| formula | symmetry | system | experimental value | method | remark | result |
|---|---|---|---|---|---|---|
| BiTiS2 | P2/c | - | - | r2SCAN | - | DOS at the Fermi level 0.56 per eV per atom |
| 3R-YCuO₂ | - | Mg replacing Cu (MgCu), in the growth environment that most promotes this defect | - | r2SCAN with HSE06 band edges | - | defect formation energy at the valence band maximum (q = +1) 0.92 eV; defect formation energy at the valence band maximum (q = 0) 3.48 eV; defect formation energy at the valence band maximum (q = -1) 6.28 eV; defect formation energy at the valence band maximum (q = -2) 9.87 eV; defect formation energy at the valence band maximum (q = -3) 13.48 eV |
| La₃Si₂O₈F | C2/c, no. 15 | temperature: 600 K | - | r2SCAN | - | median mean free path of heat-carrying phonons 8.6 nm; median group velocity of heat-carrying phonons 2.6 km/s; median lifetime of heat-carrying phonons 3.0 ps |
| CoAlSi | F-43m | - | - | r2SCAN | - | interband ε_2 at 0.5 eV 46; interband ε_2 at 0.75 eV 25; interband ε_2 at 1 eV 14; interband ε_2 at 1.25 eV 13; interband ε_2 at 1.5 eV 18; interband ε_2 at 2 eV 11 |
| CsLaTeBr₂ | Cmcm, no. 63 | - | - | r2SCAN+rVV10 shifted to the HSE06 gap | - | computed offset of the absorption onset above the band gap 0.06 eV; direct-transition absorption onset at α = 10 × 10⁴ cm⁻¹ 3.50 eV; coefficient of direct absorption for 589 nm light 4.6 per μm; maximum theoretical PV efficiency for a 0.5-micrometer-thick absorber (direct absorption only) 24.8 % |
| La₅Mg | P6̄2m, no. 189 | - | - | r2SCAN | - | single-crystal elastic constant C11 40.6 GPa; single-crystal elastic constant C12 15.9 GPa; single-crystal elastic constant C13 16.7 GPa; single-crystal elastic constant C33 53.5 GPa; single-crystal elastic constant C44 11.3 GPa |
| HoPt | Pnma, no. 62 | - | - | r2SCAN | - | density of states at the Fermi level with spin-orbit coupling 0.52 per eV per atom |
| RuIr | Pmma, no. 51 | - | - | r2SCAN | - | interband ε_2 at 3 eV 30; interband ε_2 at 5 eV 8.5 |
| CsZnUTe3 | Cmcm | - | - | HSE06 | - | computed E_g 1.29 eV |
| KTaO₃ | Pm3̄m, no. 221 | - | bulk modulus = 230 GPa | r2SCAN | - | bulk modulus 211 GPa |
| NiPtIrO₆ | P3̄1c, no. 163 | (0001) facet, a half-occupied layer of Ni termination above 3 O | - | r2SCAN | - | sphere-integrated magnetisation of the outermost nickel atoms 1.41 Bohr magnetons; sphere-integrated magnetisation of the outermost iridium atoms 0.84 Bohr magnetons |
| Ta₂SiTe₄ | P2₁/c, no. 14 | - | - | r2SCAN+rVV10 shifted to the HSE06 gap | - | index of refraction at 589 nm almost perpendicular to the ab-plane 3.73; index of refraction at 5° to the a-axis for a wavelength of 589 nm 4.61; refractive index along the b axis at 589 nm 4.47 |
| CoRhP | F4̄3m, no. 216 | - | - | r2SCAN | metallic, and in good metals electrons carry most of the heat | bulk modulus divided by modulus of rigidity 2.54; longitudinal elastic wave velocity (v_l) 6.59 km/s; transverse speed of sound 3.35 km/s; average sound velocity 3.75 km/s; θ_D 480 K; minimal lattice thermal conductivity (k_min) 1.4 W/m·K |
| RbI(100) [Fm3̄m]/Ca₃BN₃(110) [P4/mmm] stack | - | - | - | r2SCAN+rVV10 | - | work of separation per unit area 0.378 J m-2; d_min (film–substrate) 3.21 Å; interface dipole (ID) -0.382 eV |
| Pt(001)/VC(110) interface | - | - | - | r2SCAN+rVV10 | - | interfacial spacing d 1.62 Å |
| CmHO | F4̄3m, no. 216 | - | - | r2SCAN | - | energy separation to the next valence band of the same spin 0.00 eV |
| AlB₇N₈ | P3m1, no. 156 | +1% (0001) biaxial strain | - | GFN1-xTB (tight binding) | - | cell volume per atom 6.7 Å3/atom |
| Tl₂Co(SO₄)₂·6H₂O | P2₁/c, no. 14 | - | - | HSE06 | - | computed smallest direct band-gap energy E_g,dir 5.05 eV; computed band gap including spin-orbit coupling 5.04 eV |
| Nb6W5Al | Immm | - | - | r2SCAN | - | width of the hyperbolic region 0.00 eV; average interband dielectric loss factor ε″ over the 800–2500 nm band 55 |
| ScBiO₄ | P2/c, no. 13 | - | - | MACE-MPA-0 (machine-learned potential) | - | bulk modulus 137 GPa |
| Ca6MgGa | I4/mmm | - | - | r2SCAN | - | cell volume per atom 34.9 Å3/atom |
| MgLaCd2 | R-3m | on the lattice of MgLaAg2 | - | MS-B86bl | - | DOS within ~0.2 eV of E_F 0.533 states/eV per atom; mean Fermi speed 5.484 10⁵ m/s |
| a-Al₂O₃–Pt₃W interface | - | - | - | r2SCAN | a learned potential made the glass; this method failed a lab check: effective work function on HfO₂ | effective work function 5.109 eV |
| cubic BAs | F-43m | - | highest zone-centre phonon = 698 cm⁻¹ (zinc blende, single crystal, 294 K, Raman spectroscopy) | r2SCAN+rVV10 | without LO-TO splitting | maximum zone-center phonon frequency (no LO-TO splitting) 701 cm⁻¹ |
| Co₄PtNi₈ | C2/m, no. 12 | (100) facet, 11.7 Å thick | - | HSE12s | doubtful: the cells may be in different spin or electronic states, so their differences needn't come from the stated change | net magnetization 1.30 μ_B/atom |
| Zr₃Ti₃Sn₂Si | P6̄2m, no. 189 | - | - | r2SCAN | - | NN Ti–Si separation 2.56 Å; NN Zr–Si separation 2.83 Å; NN Ti–Sn separation 2.89 Å |
| SrScSn | P4/nmm, no. 129 | - | - | r2SCAN | - | volume dependence of the magnetic moment, ∂ln m/∂ln V 0.18; bulk modulus B 41.6 GPa |
| Ca4RhZn3 | Pmm2 | - | - | r2SCAN | - | V_zz at the Rh nucleus 2.73 ×10²¹ V/m²; quadrupole asymmetry parameter for rhodium 0.66 |
| Ce₂S₅ | P4₂/nmc, no. 137 | - | - | r2SCAN | - | net magnetization 0.00 μ_B/atom |
| Y₄CO | P2/m, no. 10 | - | - | r2SCAN+rVV10 | - | Fermi-level DOS projected onto Y 4d orbitals (per eV per Y atom) 0.89; Fermi-level DOS projected onto C 2p orbitals (per eV per C atom) 0.11; Fermi-level DOS projected onto O 2p orbitals (per eV per O atom) 0.038 |
| CsGeSe2 | C2/m | (110) surface | - | r2SCAN+rVV10 | - | VBM depth below vacuum 4.36 eV |
| Y2InGa | P4/mmm | - | - | r2SCAN | - | bulk modulus 65 GPa |